Calculated properties

compound  space group  system  theory  remark  result  experiment
Pd4Mg2ScY  R-3m  -  r2SCAN  -  energy width ΔE of the hyperbolic window 0.00 eV; mean interband ε″ (800–2500 nm) 18  -
ZrHfN  P3m1  -  r2SCAN  -  bulk elastic modulus 163 GPa  -
V8C7  P4_332  dilute Cu impurity  r2SCAN  -  Cu solution enthalpy 2.67 eV; copper solution energy E_sol at saturation 2.67 eV; relaxation volume of the Cu solute 0.3 Å³; excess of the dissolution enthalpy at saturation over its element-referenced value 0.00 eV  -
Ni2Fe2Mn  P4/mmm  -  HSE06  doubtful: it includes the strain energy of another functional's geometry  E_form -0.11 eV atom⁻¹  -
Au3SrGe  I4mm  -  r2SCAN  -  density of states at the Fermi energy including spin-orbit interaction 0.39 per eV per atom  -
Pt5RhNb6  Immm  -  r2SCAN  -  computed energy band gap 0.00 eV  -
full-Heusler InMnCu2  -  -  SCAN  -  m_spin(Mn) 3.99 μ_B  -
gold(II) fluoride (AuF2)  Cmce  absolute temperature 300 K  r2SCAN+rVV10  -  cubic anharmonic force as a percentage of the harmonic force at classical thermal displacements 24; 4ph percentage of the scattering rate of heat-carrying modes 13; tunnelling contribution as a percentage of thermal conductivity 6  -
Zn3Co3Mn2  Pmmm  -  r2SCAN  -  bulk elastic modulus 142 GPa  -
MnCr2GeN  I4/mcm  -  r2SCAN  -  Cr 3d PDOS at E_F (states/eV/Cr atom) 0.87; Mn 3d PDOS at E_F (states/eV/Mn atom) 0.45; Ge 4s PDOS at E_F (states/eV/Ge atom) 0.012; Ge 4p PDOS at E_F (states/eV/Ge atom) 0.21; N 2p PDOS at E_F (states/eV/N atom) 0.066  -
RhSrTeO6  P312  (10-11) face, terminated by 2 O over Rh, from the bulk band edges  HSE06  -  surface EA 5.29 eV  -
Mo3TiSi2C6  P3m1  [0001] axis strained uniaxially by +0.75%  PBEsol  -  atomic volume 11.9 A^3/atom  -
BeY4I5  C2/m  -  r2SCAN+rVV10  -  Y 4d PDOS at E_F (states/eV/Y atom) 0.68; I 5p PDOS at E_F (states/eV/I atom) 0.027  -
HoZnAsO  P4/nmm  -  r2SCAN+rVV10  4f moments left out  magnetic moment per atom 0.00 Bohr magnetons per atom  -
Au2Pd6Ca  P4_2/mnm  -  r2SCAN  -  avg. Bader vol. (Ca) 11.1 Å³; avg. Bader vol. (Pd) 16.4 Å³; avg. Bader vol. (Au) 19.1 Å³  -
IrZr2  I4/mcm  -  r2SCAN  -  shear elastic modulus 34 GPa; tensile modulus 93 GPa  -
monoclinic GaTe  C2/m  -  r2SCAN+rVV10  -  hole mass along the a-axis 0.24 m₀; m_h* (∥ b) 1.0 m₀; hole effective mass perpendicular to the ab plane 4.2 m₀  hole mass 0.6 m_e (single crystal, density-of-states mass from a fit to Hall data)
elemental phosphorus (P)  P-3m1  absolute temperature 600 K  r2SCAN+rVV10  -  median heat-carrier MFP 50 nm; median group velocity of heat-carrying phonons 4.2 km/s; thermal-conductivity-weighted median phonon lifetime 9.6 ps  -
Rh6EuSi4  P-6m2  -  r2SCAN  -  ρ × λ (worst axis) 21.2 ×10⁻¹⁶ Ω m²; spin polarisation of the current -28 %  -
Ti6C2ON3  C2/m  -  r2SCAN  -  Im ε_inter at ħω = 0.5 eV 49; Im ε_inter at ħω = 0.75 eV 61; Im ε_inter at ħω = 1 eV 51; Im ε_inter at ħω = 1.25 eV 26; Im ε_inter at ħω = 1.5 eV 14; Im ε_inter at ħω = 2 eV 6.0  -
lithium orthogermanate (Li4GeO4)  Cmcm  O self-interstitial (O_i), under the most favorable growth conditions for the defect  r2SCAN with HSE06 band edges  further charges may be stable  formation energy at the VBM for charge state +1 1.66 eV; formation energy at the VBM for charge state 0 2.79 eV; formation energy at the VBM for charge state -1 6.59 eV; formation energy at the VBM for charge state -2 10.22 eV  -
Ba2BiSbO6(10-14)/SrBi2O4(100)  -  -  r2SCAN+rVV10 with HSE06 band edges  -  valence band step from SrBi2O4 to Ba2BiSbO6 0.294 eV; conduction band step from SrBi2O4 to Ba2BiSbO6 -0.538 eV  -
Sc4HfCu5  P4/mmm  -  r2SCAN  -  D(E_F) 0.68 per eV per atom  -
Si-N-H glass (39 at.% N and 11 at.% H, balance Si, mass density 2.552 g cm⁻³)  -  -  r2SCAN+rVV10  a learned potential made the glass  vibrational specific heat (harmonic, T = 500 K) 0.986 J g⁻¹ K⁻¹; vibrational specific heat (harmonic, T = 600 K) 1.05 J g⁻¹ K⁻¹  -
BeAu2  I4/mmm  -  r2SCAN  -  ω_p 8.56 eV; root-mean-square Fermi velocity 12.9 ×10⁵ m/s; ρ_0 × λ 8.86 ×10⁻¹⁶ Ω m²; minimum plasma energy ħω_p 8.45 eV; ω_p,max 8.79 eV; electrical resistivity times electron mean free path (ρ·λ) for transport along the best axis 8.75 ×10⁻¹⁶ Ω m²  -
AlNiLi2O4  P2/m  -  r2SCAN+U  -  crystal density 4.14 g cm⁻³  -
Be3Zn2Te5  C2  -  r2SCAN  -  r2SCAN electronic dielectric constant 7.29  -
ordered Hf0.5Zr0.5S3  Pm  -  HSE06  -  computed energy band gap 1.96 eV  -
Fe4Zr2HfAs4  Pm  -  r2SCAN  -  hafnium 5d occupation number per atom 3.3; barycentre of the filled part of the Hf 5d band referenced to the Fermi energy -3.17 eV; zirconium 4d occupation number per atom 3.2; barycentre of the filled part of the Zr 4d band referenced to the Fermi energy -2.78 eV; iron 3d occupation number per atom 6.7; barycentre of the filled part of the Fe 3d band referenced to the Fermi energy -2.78 eV  -
ordered Hf0.875Ti0.125O2  P1  hole carriers  HSE06 with spin–orbit coupling  -  thermopower at 900 K for a doping level of 1e+18 cm⁻³ 803 μV/K; thermopower at 900 K for a doping level of 1e+19 cm⁻³ 604 μV/K; thermopower at 900 K for a doping level of 1e+20 cm⁻³ 407 μV/K; thermopower at 900 K for a doping level of 1e+21 cm⁻³ 215 μV/K  -
HfTeH2  I4mm  -  PBEsol  -  Hill shear modulus 62.43 GPa; Hill Young's modulus E_H 151.0 GPa; elastic tensor component C11 219.0 GPa; elastic tensor component C12 20.61 GPa; elastic tensor component C13 36.65 GPa; elastic tensor component C33 157.7 GPa  -
Ir4Ru3  I4/mmm  lattice parameters set to Ni3Ir4 values  PBEsol  -  computed energy band gap 0.00 eV  -